First-principles data

[PW91] AuCd-type MoPt: calculated VBM–CBM gap = 0.0 eV
[HSE06] CsMgF3 in P63/mmc: calculated lowest direct bandgap = 8.97 eV
[r²SCAN] F₂KOTl in P4/mmm: magnetic moment per atom = 0.0 Bohr magnetons per atom
[PBEsol] anatase titanium dioxide in I4₁/amd: lowest optical phonon frequency at Γ (imaginary shown as negative) = 139.5 cm⁻¹, mean phonon thermal conductivity κph at a temperature of 300 K = 9.424 W/mK, basal-plane (⊥ c) lattice thermal conductivity at T = 300 K = 11.29 W/mK, κph ∥ c at 300 K = 5.701 W/mK, κl,avg (300 K, no isotope scattering) = 9.453 W/mK; vs expt.: TiO2 (I41/amd): thermal conductivity = 13.9 W/(m K) (film, 345 nm, in the basal plane, 295 K, beam-offset time-domain thermoreflectance), thermal conductivity = 4.3 W/(m K) (film, 345 nm, along c, 295 K, time-domain thermoreflectance); TiO2 (anatase, I41/amd): thermal conductivity = 5.7 W/(m K) (300 nm polycrystalline sputtered film, through-thickness, electrical conductivity below 3 S/m, pulsed light heating thermoreflectance)